Reported measurements

## Ge (diamond, Fd-3m, 8 atoms per cell)
Measured results
cell volume: 181.1 Å³, or 22.64 Å³ per atom

## ZnFe2O4 (Fd-3m, Z = 8)
Measured results
cell volume: 601.2 Å³, or 10.74 Å³ per atom

## TlBO2 (P41, Z = 8, diffraction)
Measured results
cell volume: 509.2 Å³, or 15.91 Å³ per atom

## V3Si (Cr3Si type, Pm-3n, 8 atoms per cell, alloy containing 0.29 at.% B)
Measured results
cell volume: 105.5 Å³, or 13.19 Å³ per atom

## Ho2Si3Rh (P-62c, Z = 4, diffraction)
Measured results
cell volume: 441.9 Å³, or 18.41 Å³ per atom

## Li2AlAg (F-43m, Z = 4)
Measured results
cell volume: 256 Å³, or 16.00 Å³ per atom

## LuB2Ru3 (P6/mmm, 6 atoms per cell, diffraction)
Measured results
cell volume: 77.27 Å³, or 12.88 Å³ per atom

## Mg2SiPt (P63/mmc, 8 atoms per cell, diffraction)
Measured results
cell volume: 133.9 Å³, or 16.73 Å³ per atom

## C2SeN2 (Pbca, 40 atoms per cell, diffraction)
Measured results
cell volume: 815.3 Å³, or 20.38 Å³ per atom

## CdH10C4S2N6O (P2/c, Z = 2, 294 K, diffraction)
Measured results
cell volume: 572.8 Å³, or 11.93 Å³ per atom

## Sr2LiScB4O10 (P21/c, 72 atoms per cell, diffraction)
Measured results
cell volume: 797.6 Å³, or 11.08 Å³ per atom

## H7C3N2O3 (P21/c, 60 atoms per cell, 300 K, diffraction)
Measured results
cell volume: 548.3 Å³, or 9.14 Å³ per atom

## BAsO4 (I-4, Z = 2, diffraction)
Measured results
cell volume: 135.9 Å³, or 11.32 Å³ per atom

## LaV2IO9 (Pbcm, 52 atoms per cell, 293 K, diffraction)
Measured results
cell volume: 755.8 Å³, or 14.53 Å³ per atom

## KSc(MoO4)2 (P-3m1, Z = 1, X-ray diffraction)
Measured results
cell volume: 208.4 Å³, or 17.37 Å³ per atom

## CaFe4Al8 (I4/mmm, 26 atoms per cell, single crystal, 295 K, single-crystal XRD)
Measured results
cell volume: 391.1 Å³, or 15.04 Å³ per atom